DFT results

Within r²SCAN + SOC, free holes in antiperovskite Cu3PdN (remark: The undoped crystal's own electrons and holes change the coefficient by 10 μV/K or more up to 10²⁰ per cm³ at 300 K, up to 10²¹ at 600 K and up to 10²¹ at 900 K, and the second set's often at heavier doping and lower temperature too. Those values, of which some even have their sign reversed, hang on the overlap, and on giving electrons and holes the same relaxation time. r2SCAN can close a real gap. HSE06 gives these bands no gap) is found to have a Seebeck coefficient α for a doping density of 1e+18/cm³ at 300 K of 23 μV K⁻¹, a Seebeck coefficient α for a doping density of 1e+19/cm³ at 300 K of 24 μV K⁻¹, a Seebeck coefficient α for a doping density of 1e+20/cm³ at 300 K of 36 μV K⁻¹ and a Seebeck coefficient α for a doping density of 1e+21/cm³ at 300 K of 24 μV K⁻¹.

Y2CuSn (P21/m) was studied in r2SCAN meta-GGA, where its mean Bader charge on yttrium atoms equals 1.53 e, its mean Bader charge on copper atoms equals -1.29 e and its mean Bader charge on tin atoms equals -1.76 e.

Within r2SCAN meta-GGA, Sn2Rh2Sr (P4/nmm, #129) is found to have an E_f of -0.68 eV atom⁻¹.

Within DFT (PBEsol), β-PbO2 (P42/mnm, #136) (-1.2% (100) biaxial strain) (remark: without LO-TO splitting) is found to have a highest Γ-point phonon frequency of 614 cm-1. In experiments on unstrained PbO2 (P42/mnm), the highest zone-centre phonon is 653 cm⁻¹ (Raman).

Within r²SCAN+rVV10, Al4Cd2S7 (Cmm2, #35) is found to have a V/N of 22.3 Å3/atom.

Within r2SCAN meta-GGA, MoO3 (Pnma, #62) is found to have an electron effective mass of 0.63 mₑ.

Within strained cells' stresses (r²SCAN+rVV10), Sn3PbSe4 (P21/m, #11) is found to have a longitudinal modulus M passed to AMSET of 55 GPa.

Within r2SCAN meta-GGA, Ca2AgGa2 (P4/mbm) is found to have a ρλ along the worst axis of 23.6 ×10⁻¹⁶ Ω m².

Within r²SCAN with HSE06 band edges, the silicon self-interstitial (Si_i) in 6H-SiC (P63mc, #186) (remark: further charges may be stable) is found to have a FWHM at 300 K of the luminescence from hole capture by a centre of charge +3 of 0.31 eV.

PuCdF6 (R-3m, #166) was studied in r²SCAN+U, where its principal component of the electric field gradient at the cadmium site equals -0.56 ×10²¹ V/m², its quadrupole asymmetry parameter for cadmium equals 0.00, its principal component of the electric field gradient at the fluorine site equals 7.91 ×10²¹ V/m² and its quadrupole asymmetry parameter for fluorine equals 0.05.

WPrN3 (R3c, #161) was studied in r2SCAN meta-GGA (remark: 4f levels left out), where its formation energy relative to the convex hull equals 0.0 meV atom⁻¹, its crystallographic density Dx equals 9.50 g/cm3 and its formation energy with SOC equals -1.115 eV atom⁻¹.

The (101) surface of Ba2WO5 (Pnma) was studied in r²SCAN+rVV10, where its specific surface energy equals 0.69 J/m².

SnTeI6 (C2/m, #12) was studied in r²SCAN+rVV10, where its shortest Sn–I distance equals 2.84 Å and its shortest Te–I distance equals 2.96 Å.

Within r2SCAN meta-GGA, Nb4Ca3O14 (R-3m, #166) is found to have a calculated energy gap of 0.55 eV.

Within HSE06 hybrid DFT, Co2Rb3CsO4 (Amm2, #38) is found to have a calculated energy gap of 2.56 eV.

Cu3Ba2O4F2 (I4/mmm, #139) was studied in r2SCAN meta-GGA, where its magnetic polarization J equals 0.072 T.